DFT results

Within DFT (r2SCAN), Ti₂Hf (#63) is found to have an interband ε2 (0.5 eV) of 45, an interband ε2 (0.75 eV) of 50, an interband ε2 (1 eV) of 42, an interband ε2 (1.25 eV) of 35, an interband ε2 (1.5 eV) of 30 and an interband ε2 (2 eV) of 29.
MgAcGeBr (#166) was studied in r²SCAN+rVV10, where its energy above hull equals 1 meV/atom, its cohesive energy equals 4.04 eV/atom, its density equals 5.48 g/cm³ and its formation energy with spin-orbit coupling equals -1.235 eV/atom.
Sc6C2SeS3 (C2/m) was studied in DFT (r2SCAN), where its reflectance (450 nm) equals 28 %, its reflectance (550 nm) equals 30 %, its reflectance (633 nm) equals 23 % and its reflectance (650 nm) equals 22 %.
Within r²SCAN and HSE06, ZnSrF₆ (#2) is found to have a strongest infrared line of 457 cm-1, a strongest infrared line's intensity of 302 km/mol, a total infrared intensity of 1336 km/mol and a highest polar longitudinal frequency of 508 cm-1.
Within DFT (r2SCAN), InTi₂C (#160) is found to have a permittivity at 633 nm (ε1) of 5.9 and a permittivity at 633 nm (ε2) of 18.
Within DFT (r2SCAN), ZrMoN (P4/nmm) (at 12 GPa) is found to have a density of states within about 0.2 eV of the Fermi level of 0.386 states/eV per atom.
Within r²SCAN+rVV10, AgBiGeTe3 (P21/m) is found to have a states at the Fermi level per eV per atom of its element (Ag 4d) of 0.009, a states at the Fermi level per eV per atom of its element (Bi 6s) of 0.002, a states at the Fermi level per eV per atom of its element (Bi 6p) of 0.045, a states at the Fermi level per eV per atom of its element (Ge 4s) of 0.035, a states at the Fermi level per eV per atom of its element (Ge 4p) of 0.022 and a states at the Fermi level per eV per atom of its element (Te 5s) of 0.002.
Within hybrid DFT (HSE06), Cd2SnZn2Te5 (Cc) (remark: doubtful: the cells may differ in a second way, such as a distortion that only some of them made, so their differences needn't come from the stated change) is found to have a theoretical band gap of 1.7 eV.
Within DFT (r2SCAN), TaZrC₂ (#123) is found to have an elastic constant (C11) of 545 GPa, an elastic constant (C12) of 177 GPa, an elastic constant (C13) of 122 GPa, an elastic constant (C33) of 618 GPa, an elastic constant (C44) of 193 GPa and an elastic constant (C66) of 239 GPa.
Within r²SCAN+rVV10 with HSE06 band edges, Pm-3m ScAl3(111) on I4/mmm Ba2HfS4(001) (remark: this method failed a lab check: a barrier's change between two metals on one substrate) is found to have an electron barrier of -0.57 eV and a hole barrier of 2.19 eV.
ordered GdTa₀.₅Nb₀.₅O₄ (#3) was studied in DFT (PBEsol), where its largest spin moment on one atom equals 6.784 μB and its energy of mixing from GdTaO4 and GdNbO4 in the P2/c structure equals 0.140 meV/atom.
Pt₇Ni₄Fe (#2) was studied in DFT (r2SCAN), where its nearest neighbours (Ni–Pt) equals 2.60 Å, its nearest neighbours (Pt–Pt) equals 2.61 Å and its nearest neighbours (Fe–Pt) equals 2.63 Å.
Within hybrid DFT (HSE06), Ti₂KSe₄ (#10) is found to have a sizes of the largest moments within atomic spheres (Ti) of 0.73 μB.
Within MS2, ZnCuLa₂Si₂ (#187) is found to have a density of states within about 0.2 eV of the Fermi level of 0.813 states/eV per atom.
Within DFT (r2SCAN), Ni₅₀W₁₅B₃₅ metallic glass (at.%) (remark: a learned potential made the glass) is found to have a density of 10.4 g/cm³.
Measurements on NiCsF3 (P63/mmc) find an ordered moment of 2.26 μB (for Ni, neutron diffraction). hexagonal NiCsF₃ (alternating spin-up and spin-down (0001) planes) was studied in PBEsol+SOC, where its largest spin moment on one atom equals 1.638 μB and its largest orbital moment on one atom, in size equals 0.143 μB.
PtV₅C₂ (#71) was studied in PET-MAD-S 1.6 (machine-learned potential), where its volume equals 11 Å³ per atom.
The (120) face of Ga₂Y₄O (#11) was studied in DFT (r2SCAN), where its surface energy equals 1.1 J/m².
Within DFT (r2SCAN), FeHf₄Si (#124) is found to have a density of states within about 0.4 eV of the Fermi level of 0.916 states/eV per atom.
In₂RhY (#63) ((100) in-plane biaxial strain of -0.8%) was studied in hybrid DFT (HSE06), where its theoretical band gap equals 0.0 eV.
Within rev-vdW-DF2, ordered Ga₀.₈₇₅Al₀.₁₂₅Se₀.₆₂₅S₀.₃₇₅ (#156) ((0001) in-plane biaxial strain of +0.75%) is found to have a volume of 24 Å³ per atom.
Within r²SCAN with HSE06 band edges, Pt on the Si site (PtSi) in low quartz (SiO₂) is found to have an emission width at 300 K (electron capture at charge 0) of 0.74 eV.
The (001) face of BiPbPd₂ (#8) was studied in RPA, on RPBE's structures, where its adsorption energy of H in the RPA equals -0.04 eV, its adsorption energy of CO in the RPA equals -0.52 eV and its adsorption energy of H less that of CO in the RPA equals 0.47 eV.
Within DFT (r2SCAN), Au₄Th₃ (#148) is found to have a theoretical band gap with spin-orbit coupling of 0.00 eV.